## KScTe2 [R-3m]
PET-MAD-S 1.6 (machine-learned potential) results
lowest optical-branch frequency at the BZ center (negative for an imaginary mode): 99.36 1/cm

## HgSO4 [Pmn21]
r2SCANh results
theoretical lowest direct bandgap: 3.45 eV
density: 6.44 g/cm3
energy relative to competing phases: -69 meV atom⁻¹
observed: density 6.49 g/cm³ (orthorhombic, experimental density)

## NaCaTaS4 [Pnma]
r2SCAN+rVV10 results
E_f: -1.55 eV/atom

## ThUSb4 [P4mm]
r2SCAN+rVV10 results
net magnetization: 0.00 Bohr magnetons per atom

## orthorhombic BaCa3Cu [Cmcm]
GGA-PBE results
theoretical energy gap: 0.00 eV

## ZrPt3 [P63/mmc]
PW91 results
remark: doubtful
near-Fermi-level density of states (DOS, window half-width ≈ 0.2 eV): 0.233 states/eV per atom

## hexagonal Mn4Bi3As [P-6m2]
r²SCAN results
density: 8.44 g/cm3
energy relative to competing phases: 60 meV atom⁻¹
cohesive energy of the solid: 2.93 eV/atom
DOS(E_F): 0.33 per eV per atom

## CrPS4 [C2/m]
GGA-PBE results
cell volume per atom: 24.5 Å3/atom
observed: CrPS4 (C2): volume 20.16 Å³/atom (diffraction)

## Cs3Li2Hf2Cl13 [C2]
HSE results
theoretical energy gap: 4.33 eV

## B2 MgLa [Pm-3m], +1% uniaxial strain along [001]
GGA-PBEsol results
near-Fermi-level density of states (DOS, window half-width ≈ 0.2 eV): 0.991 states/eV per atom
Fermi-surface average of v_F: 3.704 10⁵ m/s
Drude plasma energy ħω_p averaged over directions: 3.789 eV
unscreened plasma energy in the basal plane: 3.779 eV
ω_p ∥ c: 3.810 eV
ρ_0λ averaged over transport directions: 14.49 10⁻¹⁶ Ω m²

## cubic KAg3Br4 [Pm-3m]
GGA-PBEsol results
one-third of the trace of the high-frequency dielectric tensor: 5.413
directionally averaged long-wavelength refractive index: 2.327
optical anisotropy Δn (n_e − n_o): 0.000

## GaBAs2 [P-4m2], -2.4% biaxial strain in the (001) plane
GGA-PBE results
cell volume per atom: 18.0 Å3/atom

## trigonal HfTi2CN2 [P3m1]
PET-MAD-S 1.6 (machine-learned potential) results
lowest optical-branch frequency at the BZ center (negative for an imaginary mode): 138.1 1/cm

## tetragonal RhPtCu2 [P4/mmm]
PET-OMat-S (machine-learned potential) results
E_f: 0.04 eV/atom

## ZnMn2O3 [Imm2]
r2SCAN+U results
density: 4.84 g/cm3
energy relative to competing phases: 16 meV atom⁻¹

## CuAu-type InGaP2
GGA-PBEsol results
density: 4.522 g/cm3
mean nearest-neighbour distance: 2.417 Å
avg. distance from In to its 4 NNs: 2.521 Å
avg. distance from Ga to its 4 NNs: 2.381 Å